Simulation summary

## zinc-blende CdS (F-43m)
PET-OMAD-S (machine-learned potential) results
average linear thermal expansion coefficient at room temperature: 3.453 ppm/°C
mode-averaged Grüneisen parameter at room temperature: 0.402
molar heat capacity at constant pressure and 300 K: 46.42 J/(mol K)
entropy at 298.15 K: 73.18 J/(mol K)
measured: CdS (P63mc): linear thermal expansion coefficient 4.2 10⁻⁶/K (300 to 343 K), Grüneisen parameter 0.61 (298 K), heat capacity 47.6 J/(mol K) (300 K); CdS (greenockite, P63mc): standard entropy 16.8 cal/(mol K) (298.15 K)

## gallium antimonide (GaSb)
DFT (PBEsol) results
average linear thermal expansion coefficient at room temperature: 6.477 ppm/°C
mode-averaged Grüneisen parameter at room temperature: 0.730
molar heat capacity at constant pressure and 300 K: 47.80 J/(mol K)
entropy at 298.15 K: 77.32 J/(mol K)
measured: linear thermal expansion coefficient 6.1 10⁻⁶/K (cubic, single crystal, 300 K), Grüneisen parameter 0.75 (high-temperature value, thermal expansion), heat capacity 11.6 cal/(mol K) (298 K, calorimetry), standard entropy 18.18 cal/(mol K) (298.15 K)

## rock-salt ScN (Fm-3m), at 6 GPa
DFT (PBEsol) results
average linear thermal expansion coefficient at room temperature: 6.473 ppm/°C
mode-averaged Grüneisen parameter at room temperature: 1.645
molar heat capacity at constant pressure and 300 K: 37.26 J/(mol K)
entropy at 298.15 K: 28.22 J/(mol K)
measured: ScN (Fm-3m) at ambient pressure: heat capacity 37 J/(mol K); ScN (cubic, Fm-3m) at ambient pressure: standard entropy 29.7 J/(mol K) (298 K); ScN (face-centred cubic, Fm-3m) at ambient pressure: linear thermal expansion coefficient 8.4 10⁻⁶/K (293 to 1343 K)

## Ta6SnSb (Pm-3)
PET-OMAD-S (machine-learned potential) results
average linear thermal expansion coefficient at room temperature: 8.090 ppm/°C
mode-averaged Grüneisen parameter at room temperature: 2.014
molar heat capacity at constant pressure and 300 K: 195.12 J/(mol K)
entropy at 298.15 K: 303.76 J/(mol K)

## Nb (Im-3m), at 1.5 GPa
DFT (PBE) results
average linear thermal expansion coefficient at room temperature: 7.377 ppm/°C
mode-averaged Grüneisen parameter at room temperature: 1.675
molar heat capacity at constant pressure and 300 K: 25.17 J/(mol K)
entropy at 298.15 K: 36.04 J/(mol K)
measured: Nb (Im-3m) at ambient pressure: linear thermal expansion coefficient 7.1 10⁻⁶/K (295 K), Grüneisen parameter 1.7, heat capacity 24.2 J/(mol K) (298 K); Nb (bcc, Im-3m) at ambient pressure: standard entropy 36.5 J/(mol K) (298 K, uncertain)

## tungsten (W)
PET-OMAD-S (machine-learned potential) results
average linear thermal expansion coefficient at room temperature: 5.220 ppm/°C
mode-averaged Grüneisen parameter at room temperature: 1.835
molar heat capacity at constant pressure and 300 K: 24.00 J/(mol K)
entropy at 298.15 K: 33.76 J/(mol K)
measured: linear thermal expansion coefficient 4.3 10⁻⁶/K (fibre), Grüneisen parameter 1.62 (bcc, 298 K, from expansion, compressibility and heat capacity), heat capacity 24.6 J/(mol K) (298 K), standard entropy 33.5 J/(mol K) (bcc, 298 K)

## fcc lead (Pb)
PET-OMAD-S (machine-learned potential) results
average linear thermal expansion coefficient at room temperature: 31.45 ppm/°C
mode-averaged Grüneisen parameter at room temperature: 2.674
molar heat capacity at constant pressure and 300 K: 26.72 J/(mol K)
entropy at 298.15 K: 64.95 J/(mol K)
measured: linear thermal expansion coefficient 29 10⁻⁶/K (293 K, selected literature value), Grüneisen parameter 2.73 (fcc), heat capacity 26.7 J/(mol K), standard entropy 64.8 J/(mol K) (298.15 K, evaluated compilation)

## B1 cesium bromide (CsBr)
DFT (PBEsol) results
average linear thermal expansion coefficient at room temperature: 37.98 ppm/°C
mode-averaged Grüneisen parameter at room temperature: 1.623
molar heat capacity at constant pressure and 300 K: 52.28 J/(mol K)
entropy at 298.15 K: 117.08 J/(mol K)
measured: CsBr (CsCl structure, Pm-3m): Grüneisen parameter 1.93 (298 K, thermal expansion data), heat capacity 51.8 J/(mol K) (300 K); CsBr (Pm-3m): linear thermal expansion coefficient 47.1 10⁻⁶/K (283 K), standard entropy 113.05 J/(mol K) (298 K)

## YCu (Pm-3m)
DFT (PBEsol) results
average linear thermal expansion coefficient at room temperature: 12.88 ppm/°C
mode-averaged Grüneisen parameter at room temperature: 1.464
molar heat capacity at constant pressure and 300 K: 50.36 J/(mol K)
entropy at 298.15 K: 86.06 J/(mol K)

## rock-salt potassium hydride (KH)
PET-OMAD-S (machine-learned potential) results
remark: doubtful
average linear thermal expansion coefficient at room temperature: 46.15 ppm/°C
mode-averaged Grüneisen parameter at room temperature: 1.413
molar heat capacity at constant pressure and 300 K: 39.66 J/(mol K)
entropy at 298.15 K: 52.58 J/(mol K)
measured: linear thermal expansion coefficient 31.9 10⁻⁶/K (295 to 543 K, in situ synchrotron powder XRD), heat capacity 38 J/(mol K) (298 K)

## CaMgS2 (P4/mmm)
PET-OMAD-S (machine-learned potential) results
average linear thermal expansion coefficient at room temperature: 17.89 ppm/°C
mode-averaged Grüneisen parameter at room temperature: 1.882
molar heat capacity at constant pressure and 300 K: 94.60 J/(mol K)
entropy at 298.15 K: 115.28 J/(mol K)

## wulfenite (lead molybdate) (PbMoO4) (I4_1/a)
PET-OMAD-S (machine-learned potential) results
average linear thermal expansion coefficient at room temperature: 16.37 ppm/°C
mode-averaged Grüneisen parameter at room temperature: 1.516
molar heat capacity at constant pressure and 300 K: 121.50 J/(mol K)
entropy at 298.15 K: 162.90 J/(mol K)
measured: linear thermal expansion coefficient 18.7 10⁻⁶/K (powder, 298 to 1173 K, high-temperature X-ray diffraction), Grüneisen parameter 1.362 (298 K, Hill average from single-crystal elastic constants, ultrasonic pulse), heat capacity 119.7 J/(mol K) (298.15 K, evaluated compilation), standard entropy 166.1 J/(mol K) (298.15 K, evaluated compilation)

## CaMg2Sb2 (C2/m)
PET-OMAD-S (machine-learned potential) results
average linear thermal expansion coefficient at room temperature: 15.88 ppm/°C
mode-averaged Grüneisen parameter at room temperature: 1.335
molar heat capacity at constant pressure and 300 K: 120.60 J/(mol K)
entropy at 298.15 K: 182.50 J/(mol K)

## zinc selenide (ZnSe)
PET-OMAD-S (machine-learned potential) results
average linear thermal expansion coefficient at room temperature: 6.947 ppm/°C
mode-averaged Grüneisen parameter at room temperature: 0.743
molar heat capacity at constant pressure and 300 K: 47.54 J/(mol K)
entropy at 298.15 K: 72.52 J/(mol K)
measured: linear thermal expansion coefficient 7.1 10⁻⁶/K (sphalerite), Grüneisen parameter 0 (zincblende, low-temperature limit, from thermal expansion), heat capacity 47.74 J/(mol K) (α, zinc blende, 298.15 K), standard entropy 71.94 J/(mol K) (α, 298.15 K, third law, selected value, low-temperature heat capacity)

## 3C-silicon carbide (SiC)
DFT (PBEsol) results
average linear thermal expansion coefficient at room temperature: 2.308 ppm/°C
mode-averaged Grüneisen parameter at room temperature: 0.705
molar heat capacity at constant pressure and 300 K: 27.22 J/(mol K)
entropy at 298.15 K: 17.096 J/(mol K)
measured: linear thermal expansion coefficient 4 10⁻⁶/K (cubic, single crystal, whisker), heat capacity 26.8 J/(mol K) (β (3C), single crystal), standard entropy 17 J/(mol K) (cubic); SiC (phase not stated): Grüneisen parameter 0.76 (high-temperature value, thermal expansion)

## Mg4Ni3AgSb4 (P-43m)
DFT (PBEsol) results
average linear thermal expansion coefficient at room temperature: 13.86 ppm/°C
mode-averaged Grüneisen parameter at room temperature: 1.726
molar heat capacity at constant pressure and 300 K: 290.9 J/(mol K)
entropy at 298.15 K: 398.6 J/(mol K)

## B1 rubidium chloride (RbCl)
DFT (PBEsol) results
average linear thermal expansion coefficient at room temperature: 37.17 ppm/°C
mode-averaged Grüneisen parameter at room temperature: 1.605
molar heat capacity at constant pressure and 300 K: 51.62 J/(mol K)
entropy at 298.15 K: 95.06 J/(mol K)
measured: linear thermal expansion coefficient 35.4 10⁻⁶/K (300 K), Grüneisen parameter 1.57 (NaCl structure, 298 K, thermal expansion data), heat capacity 52.4 J/(mol K) (298.15 K, evaluated compilation), standard entropy 95.9 J/(mol K) (298 K)

## Sc4Se3S (Pm-3m)
DFT (PBEsol) results
average linear thermal expansion coefficient at room temperature: 14.85 ppm/°C
mode-averaged Grüneisen parameter at room temperature: 2.059
molar heat capacity at constant pressure and 300 K: 195.12 J/(mol K)
entropy at 298.15 K: 263.36 J/(mol K)

## Al2SbP (P-4m2)
DFT (PBE) results
average linear thermal expansion coefficient at room temperature: 4.571 ppm/°C
mode-averaged Grüneisen parameter at room temperature: 0.595
molar heat capacity at constant pressure and 300 K: 88.28 J/(mol K)
entropy at 298.15 K: 110.08 J/(mol K)

## Mg6BiSb3 (Cm)
DFT (PBEsol) results
average linear thermal expansion coefficient at room temperature: 17.34 ppm/°C
mode-averaged Grüneisen parameter at room temperature: 1.524
molar heat capacity at constant pressure and 300 K: 242.9 J/(mol K)
entropy at 298.15 K: 391.6 J/(mol K)

## scheelite-type BaWO4 (I41/a)
PET-OMAD-S (machine-learned potential) results
average linear thermal expansion coefficient at room temperature: 12.32 ppm/°C
mode-averaged Grüneisen parameter at room temperature: 1.121
molar heat capacity at constant pressure and 300 K: 118.74 J/(mol K)
entropy at 298.15 K: 158.04 J/(mol K)
measured: linear thermal expansion coefficient 4.8 10⁻⁶/K (single crystal, in the basal plane, 298.15 to 573.15 K), heat capacity 133.8 J/(mol K) (298 K), standard entropy 152 J/(mol K) (tetragonal)

## B3 beryllium telluride (BeTe), at a pressure of 2 GPa
DFT (PBEsol) results
average linear thermal expansion coefficient at room temperature: 6.143 ppm/°C
mode-averaged Grüneisen parameter at room temperature: 0.802
molar heat capacity at constant pressure and 300 K: 40.62 J/(mol K)
entropy at 298.15 K: 51.80 J/(mol K)
measured: BeTe (zinc blende, F-43m) at ambient pressure: linear thermal expansion coefficient 7.66 10⁻⁶/K (300 K)

## Cd4TeSe3 (Cm)
PET-OMAD-S (machine-learned potential) results
average linear thermal expansion coefficient at room temperature: 4.302 ppm/°C
mode-averaged Grüneisen parameter at room temperature: 0.453
molar heat capacity at constant pressure and 300 K: 193.60 J/(mol K)
entropy at 298.15 K: 357.92 J/(mol K)

## calcium oxide (CaO), at a pressure of 16 GPa
PET-OMAD-S (machine-learned potential) results
average linear thermal expansion coefficient at room temperature: 7.094 ppm/°C
mode-averaged Grüneisen parameter at room temperature: 1.355
molar heat capacity at constant pressure and 300 K: 40.38 J/(mol K)
entropy at 298.15 K: 34.78 J/(mol K)
measured: CaO (Fm-3m) at ambient pressure: Grüneisen parameter 1.19, heat capacity 42.8 J/(mol K), standard entropy 39.75 J/(mol K); CaO (cubic, Fm-3m) at ambient pressure: linear thermal expansion coefficient 12.6 10⁻⁶/K